{"compound": "BAl3As4", "space_group": "R3m", "method": "GGA-PBEsol", "min. optical phonon freq. at Γ (imag. as negative) [cm^-1]": 55.17, "isotropically averaged linear thermal expansion coefficient (TEC) at 300 K [×10⁻⁶ K⁻¹]": 4.952, "basal-plane linear expansion coefficient α_⊥ at 300 K [×10⁻⁶ K⁻¹]": 6.347, "α_c at 300 K [×10⁻⁶ K⁻¹]": 2.161, "Grüneisen parameter at 300 K": 0.677, "heat capacity at 300 K under constant pressure [J/(mol K)]": 172.00}
{"compound": "In4PtLa", "space_group": "Cmcm", "method": "r2SCAN, harmonic, at constant volume", "isochoric heat capacity at 298 K from r2SCAN harmonic lattice dynamics [J/(mol K)]": 146.4}
{"compound": "zircon-type LuPO4", "lab value": "linear thermal expansion coefficient = 6.2 10⁻⁶/K (zircon, 293 to 1273 K, dilatometer), linear thermal expansion coefficient = 6 10⁻⁶/K (in the basal plane, 298 to 1273 K, high-temperature powder XRD), linear thermal expansion coefficient = 7.2 10⁻⁶/K (along c, 298 to 1273 K, high-temperature powder XRD), heat capacity = 99.72 J/(mol K) (298.15 K, fit to adiabatic and drop calorimetry)", "method": "GGA-PBEsol", "min. optical phonon freq. at Γ (imag. as negative) [cm^-1]": 112.5, "isotropically averaged linear thermal expansion coefficient (TEC) at 300 K [×10⁻⁶ K⁻¹]": 4.560, "basal-plane linear expansion coefficient α_⊥ at 300 K [×10⁻⁶ K⁻¹]": 4.192, "α_c at 300 K [×10⁻⁶ K⁻¹]": 5.295, "Grüneisen parameter at 300 K": 0.864, "heat capacity at 300 K under constant pressure [J/(mol K)]": 100.98}
{"compound": "Cs2Rb3AgSb2", "space_group": "R3m", "method": "r2SCAN+rVV10, harmonic, at constant volume", "isochoric heat capacity at 298 K from r2SCAN harmonic lattice dynamics [J/(mol K)]": 197.6}
{"compound": "LuKP2S6", "space_group": "P312", "method": "r2SCAN, harmonic, at constant volume", "isochoric heat capacity at 298 K from r2SCAN harmonic lattice dynamics [J/(mol K)]": 215}
{"compound": "Zn2CaSi2", "space_group": "I4/mmm", "method": "PET-OMAD, quasi-harmonic to first order, at constant pressure, on a structure that the potential relaxed and DFT didn't", "MLIP-predicted specific heat at constant pressure at 300 K [J/(mol K)]": 119.0}
{"compound": "Ho2Ni2BeB6", "space_group": "Cmmm", "system": "element: Be", "method": "a learned potential, harmonic, at constant volume, on a structure that the potential relaxed and DFT didn't", "harmonic vibrational heat capacity at T = 298 K using a machine-learning force field (MLFF) [J/(mol K)]": 194}
{"compound": "BaO", "space_group": "Fm-3m", "system": "temperature: 1200", "method": "PET-OMAD, anharmonic (SCPH) (on a structure that the potential relaxed and DFT didn't)", "F_vib(1200 K, SCPH, MLIP) [meV atom⁻¹]": -552.3, "MLP-based SCPH phonon entropy S_ph at 1200 K [J/(mol K)]": 137.0, "SCPH stabilisation temperature with a machine-learned force field [K]": 0.0}
{"compound": "half-Heusler SnAuMn", "system": "element: Mn", "method": "a learned potential, harmonic, on a structure that the potential relaxed and DFT didn't", "edge ratio ν_high/ν_low of the lowest-lying vibrational band gap predicted by an ML potential (1 for a gapless spectrum)": 1, "zero-point vibrational energy (ZPVE) from a machine-learning interatomic potential [meV atom⁻¹]": 23.8, "S_vib (298 K, MLIP) [J/(mol K)]": 119.4, "MLIP-predicted mean manganese phonon frequency [cm^-1]": 155, "single-axis rms vibrational amplitude of manganese at 298 K with a machine learning interatomic potential [Å]": 0.098}
{"compound": "Cu4CsS3", "space_group": "P4/mmm", "system": "element: Cu", "method": "r2SCAN, harmonic, at constant volume", "isochoric heat capacity at 298 K from r2SCAN harmonic lattice dynamics [J/(mol K)]": 188.8}
{"compound": "TiRuIrAl", "space_group": "F-43m", "method": "PET-OMAD-S (machine-learned potential)", "min. optical phonon freq. at Γ (imag. as negative) [cm^-1]": 209.7, "isotropically averaged linear thermal expansion coefficient (TEC) at 300 K [×10⁻⁶ K⁻¹]": 7.137, "Grüneisen parameter at 300 K": 1.752, "heat capacity at 300 K under constant pressure [J/(mol K)]": 90.56, "standard entropy at 298.15 K [J/(mol K)]": 103.00}
{"compound": "rock-salt RbH", "space_group": "Fm-3m", "method": "GGA-PBEsol", "remark": "doubtful", "isotropically averaged linear thermal expansion coefficient (TEC) at 300 K [×10⁻⁶ K⁻¹]": 37.50, "Grüneisen parameter at 300 K": 1.127, "heat capacity at 300 K under constant pressure [J/(mol K)]": 40.60, "standard entropy at 298.15 K [J/(mol K)]": 62.86}
{"compound": "L12 InPt3", "method": "PET-OMAD-S (machine-learned potential)", "min. optical phonon freq. at Γ (imag. as negative) [cm^-1]": 107.9, "isotropically averaged linear thermal expansion coefficient (TEC) at 300 K [×10⁻⁶ K⁻¹]": 10.89, "Grüneisen parameter at 300 K": 2.619, "heat capacity at 300 K under constant pressure [J/(mol K)]": 99.40, "standard entropy at 298.15 K [J/(mol K)]": 165.04}
{"compound": "MoB2", "space_group": "P6_3/mmc", "lab value": "MoB2 (P6/mmm): linear thermal expansion coefficient = 6.4 10⁻⁶/K (in the basal plane, 300 K, high-temperature X-ray powder diffraction); MoB2 (phase not stated): linear thermal expansion coefficient = 7.7 10⁻⁶/K, linear thermal expansion coefficient = 10 10⁻⁶/K (along c, 300 to 900 K)", "method": "PET-OMAD-S (machine-learned potential)", "min. optical phonon freq. at Γ (imag. as negative) [cm^-1]": 179.8, "isotropically averaged linear thermal expansion coefficient (TEC) at 300 K [×10⁻⁶ K⁻¹]": 4.799, "basal-plane linear expansion coefficient α_⊥ at 300 K [×10⁻⁶ K⁻¹]": 4.933, "α_c at 300 K [×10⁻⁶ K⁻¹]": 4.530, "Grüneisen parameter at 300 K": 1.355, "heat capacity at 300 K under constant pressure [J/(mol K)]": 48.24}
{"compound": "Be2NbB2", "space_group": "I4/mmm", "method": "PBEsol, quasi-harmonic to first order, at constant pressure, with the electrons' part, if any", "heat capacity at constant pressure at 300 K by PBEsol [J/(mol K)]": 82.5}
{"compound": "Y2ScInN4", "space_group": "P4mm", "method": "GGA-PBEsol", "standard entropy at 298.15 K [J/(mol K)]": 171.84}
{"compound": "Ti2BC", "space_group": "P-3m1", "method": "r2SCAN, quasi-harmonic to first order, at constant pressure", "r2SCAN isobaric heat capacity at 300 K [J/(mol K)]": 69.2}
{"compound": "B20 MnSi", "space_group": "P213", "system": "double counting: fixed, kelvin: 600", "lab value": "MnSi (B20, P213): Sommerfeld coefficient = 36.8 mJ/(mol K²) (polycrystal, magnetically ordered state, zero field, relaxation calorimetry); MnSi (P213): band gap = 0 eV (a metal, no gap)", "method": "PBEsol+DMFT at 600 K with a fixed double counting, paramagnetic", "paramagnetic DMFT band gap [eV]": 0.0, "DMFT mass enhancement": 2.0, "γ per formula unit (DMFT) [mJ/(mol K²)]": 12.8, "maximum single-axis long-lived local moment of the paramagnetic phase from DMFT [μB]": 0.8, "largest DMFT instantaneous local moment m_inst along the spin quantisation axis [μB]": 2.04}
{"compound": "Li2ZnSi", "space_group": "F-43m", "system": "element: Zn", "method": "PBEsol, harmonic", "ratio of upper to lower edge frequency of the lowest phonon band gap (PBEsol, 1 if no gap)": 1.1, "E_ZPE from PBEsol phonons [meV atom⁻¹]": 49.1, "vibrational contribution to the entropy at T = 298 K from DFT-PBEsol [J/(mol K)]": 95.2, "phonon band centre of the Zn sublattice (DFT-PBEsol) [cm^-1]": 134, "mean force constant of Zn (PBEsol) [N/m]": 84, "one-dimensional root mean square displacement of zinc atoms at 0 K (PBEsol) [Å]": 0.0472}
{"compound": "CuYTl2S3", "space_group": "R3m", "system": "element: Cu", "method": "PET-OMAD, harmonic (on a structure that the potential relaxed and DFT didn't)", "edge ratio ν_high/ν_low of the lowest-lying vibrational band gap predicted by an ML potential (1 for a gapless spectrum)": 1.09, "zero-point vibrational energy (ZPVE) from a machine-learning interatomic potential [meV atom⁻¹]": 26.1, "S_vib (298 K, MLIP) [J/(mol K)]": 293.3, "harmonic vibrational heat capacity at T = 298 K using a machine-learning force field (MLFF) [J/(mol K)]": 165.9, "MLIP-predicted mean copper phonon frequency [cm^-1]": 118, "single-axis rms vibrational amplitude of copper at 298 K with a machine learning interatomic potential [Å]": 0.128}
{"compound": "Y2ZrO5", "space_group": "P21/m", "method": "PBEsol, harmonic", "ratio of upper to lower edge frequency of the lowest phonon band gap (PBEsol, 1 if no gap)": 1, "E_ZPE from PBEsol phonons [meV atom⁻¹]": 61.8, "vibrational contribution to the entropy at T = 298 K from DFT-PBEsol [J/(mol K)]": 161.6, "constant-volume heat capacity at 298 K (PBEsol, harmonic approximation) [J/(mol K)]": 157.6}
{"compound": "L12 Ga3Sc", "space_group": "Pm-3m", "method": "GGA-PBEsol", "min. optical phonon freq. at Γ (imag. as negative) [cm^-1]": 135.4, "isotropically averaged linear thermal expansion coefficient (TEC) at 300 K [×10⁻⁶ K⁻¹]": 17.55, "Grüneisen parameter at 300 K": 1.854, "heat capacity at 300 K under constant pressure [J/(mol K)]": 98.72, "standard entropy at 298.15 K [J/(mol K)]": 139.72}
{"compound": "NiTaSi", "space_group": "Pnma", "method": "r2SCAN, quasi-harmonic to first order, at constant pressure, with the electrons' part, if any", "r2SCAN isobaric heat capacity at 300 K [J/(mol K)]": 67.8}
{"compound": "KIr2Te2", "space_group": "I4/mmm", "system": "element: Te", "method": "a learned potential, harmonic, on a structure that the potential relaxed and DFT didn't", "edge ratio ν_high/ν_low of the lowest-lying vibrational band gap predicted by an ML potential (1 for a gapless spectrum)": 1, "zero-point vibrational energy (ZPVE) from a machine-learning interatomic potential [meV atom⁻¹]": 23.1, "S_vib (298 K, MLIP) [J/(mol K)]": 201.0, "MLIP-predicted mean tellurium phonon frequency [cm^-1]": 136, "single-axis rms vibrational amplitude of tellurium at 298 K with a machine learning interatomic potential [Å]": 0.082}
{"compound": "BaK2Te2", "space_group": "P-3m1", "method": "a learned potential, quasi-harmonic to first order, at constant pressure, on a structure that the potential relaxed and DFT didn't", "MLIP-predicted specific heat at constant pressure at 300 K [J/(mol K)]": 125.0}
{"compound": "RbLuS2", "space_group": "R-3m", "method": "PET-OMAD-S (machine-learned potential)", "min. optical phonon freq. at Γ (imag. as negative) [cm^-1]": 67.22, "isotropically averaged linear thermal expansion coefficient (TEC) at 300 K [×10⁻⁶ K⁻¹]": 19.47, "basal-plane linear expansion coefficient α_⊥ at 300 K [×10⁻⁶ K⁻¹]": 23.41, "α_c at 300 K [×10⁻⁶ K⁻¹]": 11.59, "Grüneisen parameter at 300 K": 1.544, "heat capacity at 300 K under constant pressure [J/(mol K)]": 97.64}
{"compound": "hexagonal diamond Si", "space_group": "P63/mmc", "lab value": "Si (cubic, Fd-3m): standard entropy = 4.5 cal/(mol K)", "method": "PET-OMAD-S (machine-learned potential)", "standard entropy at 298.15 K [J/(mol K)]": 20.65}
{"compound": "ScAg2", "space_group": "I4/mmm", "method": "GGA-PBEsol", "standard entropy at 298.15 K [J/(mol K)]": 113.52}
{"compound": "ScLuO3", "space_group": "Pnma", "method": "PBEsol, quasi-harmonic to first order, at constant pressure, with the electrons' part, if any", "heat capacity at constant pressure at 300 K by PBEsol [J/(mol K)]": 100.0}
{"compound": "zinc blende AlP", "lab value": "linear thermal expansion coefficient = 4.5 10⁻⁶/K (300 K), heat capacity = 42 J/(mol K) (298 K), standard entropy = 47.3 J/(mol K) (zincblende, 298.15 K)", "method": "GGA-PBEsol", "isotropically averaged linear thermal expansion coefficient (TEC) at 300 K [×10⁻⁶ K⁻¹]": 2.848, "Grüneisen parameter at 300 K": 0.444, "heat capacity at 300 K under constant pressure [J/(mol K)]": 41.30, "standard entropy at 298.15 K [J/(mol K)]": 42.52}
{"compound": "RhCu", "space_group": "P4/mmm", "method": "GGA-PBEsol", "isotropically averaged linear thermal expansion coefficient (TEC) at 300 K [×10⁻⁶ K⁻¹]": 10.65, "Grüneisen parameter at 300 K": 2.158, "heat capacity at 300 K under constant pressure [J/(mol K)]": 50.24, "standard entropy at 298.15 K [J/(mol K)]": 66.80}
{"compound": "AlIn2ScN4", "space_group": "Cmmm", "method": "GGA-PBEsol", "min. optical phonon freq. at Γ (imag. as negative) [cm^-1]": 101.0, "isotropically averaged linear thermal expansion coefficient (TEC) at 300 K [×10⁻⁶ K⁻¹]": 12.67, "Grüneisen parameter at 300 K": 2.610, "heat capacity at 300 K under constant pressure [J/(mol K)]": 164.64, "standard entropy at 298.15 K [J/(mol K)]": 164.64}